Calculated properties

Q: What does HISS give for tin replacing germanium (Sn_Ge) in Ge2As2Te5 (space group P-3m1, No. 164) (x_Sn = 12.5%)?
A: The theoretical largest energy gap near the Fermi level is 0.543 eV and the theoretical occupied-unoccupied gap is 0.543 eV.

Q: What does HSE06+D3(BJ) give for mercury replacing gallium (Hg_Ga) (site 3 of 5) in In3Ga5TeSe7 (space group P3m1, No. 156) (1 in every 15 substituted) (remark: doubtful)?
A: The theoretical largest energy gap near the Fermi level is 0.819 eV, the M_tot per cell is 0.000 Bohr magnetons and the largest local magnetic moment (spin contribution) is 0.000 Bohr magnetons.

Q: What does HSE06+D3(BJ) give for arsenic replacing sulfur (As_S) (site 6 of 8) in HfTi2SnS8 (space group P3m1, No. 156) (1 in every 24 substituted)?
A: The theoretical largest energy gap near the Fermi level is 0.262 eV and the theoretical occupied-unoccupied gap is 0.000 eV.

Q: What does GAM give for a neutral arsenic-on-phosphorus antisite defect (As_P) (site 3 of 4) in InGa5P4As2 (space group Cm, No. 8) (36-atom supercell)?
A: The theoretical largest energy gap near the Fermi level is 1.252 eV and the theoretical occupied-unoccupied gap is 1.252 eV.

Q: What does B1WC give for B5P2AsSb2 (space group R3m, No. 160)?
A: The theoretical largest energy gap near the Fermi level is 1.187 eV and the theoretical occupied-unoccupied gap is 1.187 eV.

Q: What does r²SCAN give for a neutral Se-on-Si antisite in Ag2HgSiSe2Te2 (space group C2) (32-atom cell)?
A: The theoretical largest energy gap near the Fermi level is 0.528 eV and the theoretical occupied-unoccupied gap is 0.528 eV.

As measured, undoped Cu2ZnSiSe4 (wurtz-stannite, Pmn21) has a band gap of 2.2 eV (300 K, indirect).
Task: estimate the HSE06 result for indium replacing copper (In_Cu) in orthorhombic copper zinc silicon selenide (1 in every 8 substituted).
Answer: theoretical largest energy gap near the Fermi level 1.263 eV and theoretical occupied-unoccupied gap 1.263 eV

Task: estimate the HSE06 result for a neutral copper-on-platinum antisite defect (Cu_Pt) in PtCuPS2 (space group Cmc21, No. 36) (30-atom supercell).
Answer: theoretical largest energy gap near the Fermi level 0.480 eV and theoretical occupied-unoccupied gap 0.000 eV

Task: estimate the DD-r2SCANH+SOC result for germanium replacing silicon (Ge_Si) in MgCu2SiTe4 (space group I-42m, No. 121) (1 in every 4 substituted).
Answer: theoretical largest energy gap near the Fermi level 1.006 eV and theoretical occupied-unoccupied gap 1.006 eV

Q: What does PBEsol0 give for a neutral S vacancy in Pd2AgS3 (space group P-3m1) (36-atom cell)?
A: The theoretical largest energy gap near the Fermi level is 1.096 eV and the theoretical occupied-unoccupied gap is 1.096 eV.

Measurements on undoped ZnSiAs2 (I-42d) find a band gap of 1.7 eV.
Q: What does HSE06 give for mercury replacing zinc (Hg_Zn) in chalcopyrite zinc silicon diarsenide (space group I-42d, No. 122) (1 in every 16 substituted)?
A: The theoretical largest energy gap near the Fermi level is 1.823 eV and the theoretical occupied-unoccupied gap is 1.823 eV.

Task: estimate the HISS result for antimony replacing selenium (Sb_Se) in Gd5Se2O10Br3 (space group C2/m, No. 12) (1 in every 4 substituted).
Answer: theoretical largest energy gap near the Fermi level 3.599 eV, theoretical occupied-unoccupied gap 1.448 eV, M_tot per cell 71 Bohr magnetons and largest local magnetic moment (spin contribution) 6.934 Bohr magnetons

Q: What does GGA-PBEsol give for a neutral oxygen interstitial (O_i) in Ba2MgF6 (space group P-3m1, No. 164) (27-atom supercell)?
A: The theoretical largest energy gap near the Fermi level is 3.764 eV and the theoretical occupied-unoccupied gap is 3.764 eV.

Q: What does r²SCAN give for chlorine replacing iodine (Cl_I) in Fr2YInI6 (space group Fm-3m, No. 225) (1 in every 24 substituted)?
A: The theoretical largest energy gap near the Fermi level is 2.647 eV and the theoretical occupied-unoccupied gap is 2.647 eV.

Task: estimate the B1WC result for a neutral polonium monovacancy (V_Po) in Ag2Ga2Se3Po (space group C2, No. 5) (32-atom supercell).
Answer: theoretical largest energy gap near the Fermi level 1.427 eV and theoretical occupied-unoccupied gap 1.427 eV

Task: estimate the HSE06 result for iodine replacing chlorine (I_Cl) in SrHOCl (space group P63mc, No. 186) (1 in every 8 substituted).
Answer: theoretical largest energy gap near the Fermi level 5.755 eV and theoretical occupied-unoccupied gap 5.755 eV

In the lab, undoped MoO3 (Pnma) shows an optical gap of 3.05 eV (direct edge, optical spectra).
Q: What does HSE06 give for Se substituting for Mo (site 2 of 2) in β′-MoO3 (space group P21/c) (1 in 8) (remark: doubtful: the cell isn't fully relaxed)?
A: The theoretical largest energy gap near the Fermi level is 3.016 eV and the theoretical occupied-unoccupied gap is 3.016 eV.

When undoped TeI (β, C2/m) is measured, the band gap is 0.78 eV (single crystal, thermal gap from conductivity, electrical conductivity vs temperature).
Task: estimate the HSE06+D3(BJ) result for selenium replacing tellurium (Se_Te) (5-fold site) in β-tellurium(I) iodide (1 in every 12 substituted).
Answer: theoretical largest energy gap near the Fermi level 1.319 eV and theoretical occupied-unoccupied gap 1.319 eV

Experimentally, HgS (F-43m) has an optical gap of 0.54 eV (film, absorption edge from transmission and reflection).
Q: What does HSE06 give for chlorine replacing sulfur (Cl_S) in β-mercury(II) sulfide (x_Cl = 12.5%)?
A: The theoretical largest energy gap near the Fermi level is 0.276 eV and the theoretical occupied-unoccupied gap is 0.000 eV.

Q: What does r2SCAN+SOC give for In2Al2P3As (space group Fmm2)?
A: The theoretical largest energy gap near the Fermi level is 1.666 eV and the theoretical occupied-unoccupied gap is 1.666 eV.

Q: What does r2SCAN-L give for gallium replacing titanium (Ga_Ti) in dimagnesium titanate (Mg2TiO4) (space group P4122, No. 91) (1 in every 4 substituted)?
A: The theoretical largest energy gap near the Fermi level is 3.245 eV and the theoretical occupied-unoccupied gap is 0.000 eV.

Q: What does HSE06 give for fluorine replacing oxygen (F_O) (site 1 of 7) in ThTa2O7 (space group C2/m, No. 12) (1 in every 28 substituted)?
A: The theoretical largest energy gap near the Fermi level is 4.184 eV and the theoretical occupied-unoccupied gap is 0.000 eV.

Q: What does HSE06 give for rhodium replacing cobalt (Rh_Co) in AgCoF4 (space group P2/m, No. 10) (1 in every 4 substituted) (remark: doubtful)?
A: The theoretical largest energy gap near the Fermi level is 1.490 eV.

Task: estimate the HSE06 result for calcium replacing magnesium (Ca_Mg) in anhydrous magnesium oxalate (MgC2O4) (space group P21/c, No. 14) (1 in every 4 substituted).
Answer: theoretical largest energy gap near the Fermi level 5.249 eV and theoretical occupied-unoccupied gap 5.249 eV